Calculated properties

SrCa2Au (space group Pnma) | r2SCAN meta-GGA | lattice parameter a: 7.982 angstrom | b-axis length: 10.38 angstrom | lattice constant c: 6.898 angstrom | mass density: 4.241 g cm⁻³ | mean nearest-neighbor separation: 3.064 angstrom | minimum distance between any two atoms: 3.040 angstrom
pyrite-type silica (space group Pa-3) | r2SCAN meta-GGA | lattice parameter a: 4.443 angstrom | mass density: 4.550 g cm⁻³ | mean nearest-neighbor separation: 1.816 angstrom | minimum distance from Si to its nearest neighbors: 1.816 angstrom | maximum distance from Si to its first-shell neighbors: 1.816 angstrom [observed: SiO2 (amorphous, fused quartz): density = 2200 kg/m³ (298 K)]
ZrPtSi (space group Pnma) | r2SCAN meta-GGA | lattice parameter a: 6.629 angstrom | b-axis length: 3.914 angstrom | lattice constant c: 7.566 angstrom | mass density: 10.64 g cm⁻³ | mean nearest-neighbor separation: 2.579 angstrom [observed: a = 6.597, b = 3.902, c = 7.54 Å (295 K, diffraction, on the paper's own axes)]
SrAl2 (space group P4/nmm) | r2SCAN meta-GGA | lattice parameter a: 4.486 angstrom | lattice constant c: 7.841 angstrom | mass density: 2.980 g cm⁻³ | mean nearest-neighbor separation: 2.936 angstrom [observed: SrAl2 (orthorhombic, Imma): density = 3.12 g/cm³]
MnFe2Sn (space group P4/mmm) | DFT (PBEsol) | lattice parameter a: 4.047 angstrom | lattice constant c: 6.221 angstrom | mass density: 9.303 g cm⁻³ | mean nearest-neighbor separation: 2.548 angstrom
KY(TeO3)2 (space group Pnma) | B3LYP | lattice parameter a: 14.008 angstrom | b-axis length: 6.043 angstrom | lattice constant c: 9.007 angstrom [observed: a = 13.563, b = 5.991, c = 8.56 Å (298 K, diffraction, on the paper's own axes)]
NbCr2Se5S (space group Cm) | rev-vdW-DF2 | lattice parameter a: 13.19 angstrom | b-axis length: 3.471 angstrom | lattice constant c: 8.251 angstrom | mass density: 5.736 g cm⁻³ | mean nearest-neighbor separation: 2.444 angstrom | conventional unit cell angle β: 107.0 deg
tetragonal Mn2Sb (space group P4/nmm) | rev-vdW-DF2 | lattice parameter a: 3.894 angstrom | lattice constant c: 6.343 angstrom [observed: a = 4.078, c = 6.557 Å (tetragonal Cu2Sb-type)]
Hf3InO (space group Cmcm), (001)-plane biaxial strain: +1.5% | r2SCAN meta-GGA | lattice parameter a: 3.313 angstrom | b-axis length: 11.66 angstrom | lattice constant c: 9.242 angstrom | mass density: 12.39 g cm⁻³ | mean nearest-neighbor separation: 2.393 angstrom | minimum distance from In to its nearest neighbors: 2.937 angstrom
reedmergnerite (NaSi3BO8) | BLYP | lattice parameter a: 6.925 angstrom | b-axis length: 7.353 angstrom | lattice constant c: 7.579 angstrom | lattice angle α: 114.84 deg | angle between the a and c axes: 100.96 deg | lattice angle γ: 106.80 deg [observed: a = 7.839, b = 12.373, c = 6.807 Å (triclinic feldspar, B ordered in T1o, single crystal, 300 K, C-1 setting, single-crystal X-ray diffraction, on the paper's own axes)]
Al2SeSCl2 (space group Pm) | HSE06+D3 | lattice parameter a: 6.409 angstrom | b-axis length: 3.702 angstrom | lattice constant c: 6.407 angstrom | mass density: 2.577 g cm⁻³ | mean nearest-neighbor separation: 2.171 angstrom | conventional unit cell angle β: 90.00 deg
Nb3VO8 (space group Pmmm) | r2SCAN meta-GGA | lattice parameter a: 3.013 angstrom | b-axis length: 6.742 angstrom | lattice constant c: 6.808 angstrom | mass density: 5.496 g cm⁻³ | mean nearest-neighbor separation: 1.997 angstrom
tetragonal zircon BVO | PBE+D3 | lattice parameter a: 7.329 angstrom | lattice constant c: 6.459 angstrom [observed: a = 7.307, c = 6.466 Å]
MnFeB2 (space group Amm2), (001)-plane biaxial strain: +4.5% | r2SCAN meta-GGA | lattice parameter a: 3.060 angstrom | b-axis length: 3.095 angstrom | lattice constant c: 7.520 angstrom | mass density: 6.174 g cm⁻³ | mean nearest-neighbor separation: 1.992 angstrom | minimum distance from Fe to its nearest neighbors: 2.173 angstrom
Ga8TeSe5S2 (space group P1), P_S (site 1 of 2), 1 of 4 replaced | r²SCAN+D3(BJ) | lattice parameter a: 3.776 angstrom | b-axis length: 6.530 angstrom | lattice constant c: 16.26 angstrom | mean dopant–neighbour distance over the 3 closest atoms: 2.322 angstrom | volume change per atom: -1.362 %
Sc5Ge3 (space group P63/mcm) | r2SCAN meta-GGA | lattice parameter a: 7.944 angstrom | lattice constant c: 5.908 angstrom [observed: a = 7.94, c = 5.88 Å (hexagonal)]